DFT results

crystal  symmetry  system  method  remark  result  measured
IrRu5  P-6m2  -  PBEsol  -  DOS within ~0.2 eV of E_F 0.807 states/eV per atom; orientationally averaged unscreened plasma frequency 8.202 eV; intraband plasma energy for polarisation parallel to the basal plane 8.295 eV; Drude plasma frequency for light polarized along c 8.013 eV; product of resistivity and electron mean free path, averaged over directions 5.024 10⁻¹⁶ Ω m²; (ρλ)_ab 5.058 10⁻¹⁶ Ω m²  -
lanthanum(III) tungstate  No. 15  -  r2SCAN  -  static relative permittivity 11.0  -
beryllium telluride  No. 216  -  PET-OMAD-S (machine-learned potential)  without LO-TO splitting  maximum zone-center phonon frequency (no LO-TO splitting) 468 1/cm  BeTe (F-43m): highest zone-centre phonon = 461 cm⁻¹ (film, Raman scattering)
table salt  -  at p = 2 GPa  PBE+D3(BJ)  -  effective mass of electrons 0.39 mₑ  -
NaZrS2  No. 166  -  r²SCAN+rVV10, from the optical spectrum  -  Drude plasma frequency 3.99 eV  -
La2GaGe2  No. 38  -  r2SCAN  -  energetic preference for ferromagnetism over the lowest-lying alternative ordering 21 meV per magnetic atom  -
Sc2Ge2S5  -  free-standing 2D crystal  HSEsol  -  computed band gap 1.46 eV  -
Ba2Rh3Ir  No. 166  -  r2SCAN  -  calculated density 10.58 g/cm³; signed distance to the hull of all other phases (positive above) 64 meV/atom; E_coh 4.74 eV per atom; total density of states (TDOS) at E_F 0.82 per eV per atom  -